Computed values

DFT-r2SCAN predicts that Lu4SiGeS2 in Cmmm has a cell volume per atom of 21.5 Å3/atom.

DFT-r2SCAN predicts that LaGa4 in I4/mmm has a cell volume per atom of 20.5 Å3/atom.

DFT-r2SCAN predicts that ScRh6Ir in P4/mmm has a cell volume per atom of 14.3 Å3/atom.

PET-OMat-S (machine-learned potential) gives Ir3SiGe in P2/c (2 + 2 superlattice) a cell volume per atom of 15.1 Å3/atom.

Experimentally, C12H20 (P-1) has a volume of 7.64 Å³/atom (150 K, diffraction). r²SCAN+rVV10 gives C12H20 in P-1 a cell volume per atom of 7.2 Å3/atom.

DFT-r2SCAN predicts that Fe2RuRh5 in Pbam has a cell volume per atom of 13.4 Å3/atom.

MS-B86bl gives AgInSn in P4_2/mmc a cell volume per atom of 24.6 Å3/atom.

DFT-r2SCAN predicts that SrPbTeO6 in P312 has a cell volume per atom of 15.3 Å3/atom.

Experimentally, MgAg2Cd (Fm-3m) has a volume of 18.29 Å³/atom (diffraction). LAK predicts that MgAg2Cd in P4/mmm has a cell volume per atom of 20.0 Å3/atom.

DFT-r2SCAN gives Nb6RuPd in I4/mmm a cell volume per atom of 17.1 Å3/atom.

DFT-r2SCAN gives LaMg2PtGe in I4mm a cell volume per atom of 21.8 Å3/atom.

HSEsol gives MgAg2SnSe4 in I-42m (+1% biaxial strain in the (100) plane) a cell volume per atom of 26.8 Å3/atom.

DFT-r2SCAN predicts that HfNiGe in Pnma has a cell volume per atom of 15.1 Å3/atom.

In experiments on Br (Cmce), the volume is 33.99 Å³/atom (250 K, diffraction). r²SCAN+D3(BJ) gives Br in I4/mmm a cell volume per atom of 28.5 Å3/atom.

PBEsol+U gives Mg3ZnO4 in Pm-3m a cell volume per atom of 9.5 Å3/atom.

optB86b-vdW predicts that In5SnSb3Te in P1 has a cell volume per atom of 36.0 Å3/atom.

DFT-r2SCAN gives Sc6RhSe2 in P-62m a cell volume per atom of 20.0 Å3/atom.

DFT-r2SCAN gives Sc2Zn3 in I4/mmm a cell volume per atom of 17.6 Å3/atom.

r²SCAN+rVV10 predicts that Sc2PTe2 in R-3m has a cell volume per atom of 25.3 Å3/atom.

DFT-r2SCAN predicts that LaAl5 in P6/mmm has a cell volume per atom of 20.0 Å3/atom.

DFT-r2SCAN predicts that BaCa6Mg6 in R3m has a cell volume per atom of 33.7 Å3/atom.

DFT-HSE06 predicts that Hf2TaAlC4 in Pmmm has a cell volume per atom of 11.5 Å3/atom.

DFT-PBEsol gives Pt5HgP in P4/mmm a cell volume per atom of 15.6 Å3/atom.

DFT-r2SCAN predicts that Hf2TiN in Immm has a cell volume per atom of 16.2 Å3/atom.